First-principles data

Calculations on Sn3SiGe4 (Cm) (-1.5% uniaxial strain along [001]) with r2SCAN yield a lattice constant a of 14.17 Å, a lattice constant b of 4.243 Å, a lattice constant c of 7.237 Å, a density of 5.230 g/cm³, a mean distance to the nearest neighbour of 2.524 Å and a shortest distance from Ge to its first shell of neighbours of 2.472 Å. With PBEsol, we obtain for Mn2AlB2 MAB phase (Cmmm) (ε_biax = +1.2% in the (100) plane) a lattice constant a of 2.847 Å, a lattice constant b of 11.13 Å, a lattice constant c of 2.831 Å, a density of 5.866 g/cm³, a mean distance to the nearest neighbour of 1.996 Å and a shortest distance from Al to its first shell of neighbours of 2.286 Å. Measurements on Mn2AlB2 (Cmmm) find a = 2.922, b = 11.072, c = 2.897 Å (powder XRD, on the paper's own axes). With r2SCAN, we obtain for InGaAl3Sb5 (R3m) (R3m chemical order, 29% hetero-pairs) a lattice constant a of 4.419 Å, a lattice constant c of 54.12 Å, a density of 4.760 g/cm³ and a mean distance to the nearest neighbour of 2.683 Å. With BLYP, we obtain for SrTa2O6 (Pnma) a lattice constant a of 11.291 Å, a lattice constant b of 7.756 Å and a lattice constant c of 5.725 Å. Experimentally, it has a = 11.013, b = 7.632, c = 5.621 Å (diffraction, on the paper's own axes).